Formula & Space group & Case & Functional & Remark & Result & expt. \\
\hline
AlB$_{2}$P$_{2}$As & I-4m2 & - & PET-OMAD-S (machine-learned potential) & - & minimum optical phonon frequency ω$_{min}$ at the Γ point (imaginary modes negative) 144.6 cm-1 & - \\
CsCoO2 & Ima2 & - & r2SCAN+U & - & calculated min. direct gap 1.49 eV & - \\
ThHf$_{3}$O$_{8}$ & P1 & - & r²SCAN & - & mass per unit volume 9.83 g cm⁻³; cohesive energy 7.80 eV per atom & - \\
CsLiMn2As2 & P4/nmm & - & r2SCAN+rVV10 & - & mass per unit volume 4.81 g cm⁻³; formation energy ΔE$_{cp}$ relative to the most competing phases -16 meV atom⁻¹; cohesive energy 3.25 eV per atom & - \\
GaBP$_{2}$ & P3m1 & biaxially strained by -1% in the (0001) plane & SevenNet-l3i5 (machine-learned potential) & - & volume 15.7 Å³ per atom & - \\
delta-AuSn & P63/mmc & - & PBE & - & density of states within about 0.2 eV of the Fermi energy 0.326 states/eV per atom; average v$_{F}$ 11.52 10⁵ m/s & - \\
CrIBr$_{2}$ & C2/m & - & r2SCAN+rVV10 & - & enthalpy of formation -0.93 eV per atom & CrIBr2 (phase not stated): formation enthalpy = -79 kcal/mol (298 K) \\
TaSiC$_{2}$ & P6$_{3}$mc & - & PBE & - & enthalpy of formation 0.07 eV per atom & - \\
body-centered cubic niobium metal & - & uniaxial [110] strain of -3% & PBEsol & - & volume 17.4 Å³ per atom & unstrained Nb (Im-3m): volume = 18.56 Å³/atom (diffraction) \\
LiInGeO$_{4}$ & P4$_{1}$22 & (112) surface plane & r2SCAN+rVV10 & - & surface ionisation potential from a semi-local functional 7.98 eV; surface χ (semilocal DFT) 5.01 eV & - \\
rock-salt lead(II) selenide & Fm-3m & uniaxial [001] strain of +4.5% & PBEsol & doubtful: the gap is so narrow that the bands may be inverted & harmonic average of the effective mass of holes over crystal directions 0.104 m0 & unstrained PbSe (halite, Fm-3m): hole mass = 0.34 m_e \\
CaPb$_{2}$Bi$_{2}$ & P-3m1 & - & PBEsol & - & enthalpy of formation -0.23 eV per atom & - \\
PdGeS & Pca2$_{1}$ & - & r2SCAN+rVV10 & - & volume 17.1 Å³ per atom & - \\
MgAgSb & F-43m & at 1.5 GPa & PBEsol & without LO-TO splitting & highest phonon wavenumber at q = 0 (without LO–TO splitting) 189 cm-1 & - \\
MgCd$_{2}$Te$_{3}$ & I-4m2 & - & r²SCAN & - & volume 34.7 Å³ per atom & - \\
TbMg$_{6}$Ru & P4/mmm & - & r²SCAN & - & mass per unit volume 3.90 g cm⁻³; formation energy ΔE$_{cp}$ relative to the most competing phases 34 meV atom⁻¹; DOS at E$_{F}$ 0.36 per eV per atom & - \\
In$_{2}$GaP$_{3}$ & P-3m1 & - & WC & - & density of states within about 0.2 eV of the Fermi energy 0.493 states/eV per atom & - \\
chalcopyrite zinc tin phosphide & - & - & r²SCAN & - & average electron effective mass 0.11 m0 & - \\
PaON & P4/nmm & - & the Bethe-Salpeter equation (on r2SCAN's bands) & - & lowest singlet exciton binding energy from the Bethe–Salpeter equation 0.184 eV; energy of the first bright exciton relative to the lowest singlet exciton 20 meV; total oscillator strength of the lowest bright exciton 0.13 per nm³; lowest bright exciton oscillator strength for optimally polarised light 0.2 per nm³; exciton singlet–triplet splitting 54.5 meV & - \\
polar lithium osmate & - & - & r²SCAN & - & total magnetic moment per atom 0.00 μB per atom & - \\
RbN3 & P4/mmm & - & PET-MAD-S 1.6+D3(BJ) (machine-learned potential) & - & bulk modulus K 22 GPa & RbN3 (I4/mcm): bulk modulus = 24 GPa \\
KBaNiGa & Cmcm & - & r²SCAN & - & volume 39.6 Å³ per atom & - \\
Rb$_{2}$BiH & Cmcm & - & G0W0 with spin-orbit coupling & - & calculated energy band gap 1.69 eV & - \\
Li$_{4}$BaP$_{2}$ & R-3m & - & r²SCAN & - & total magnetic moment per atom 0.00 μB per atom & - \\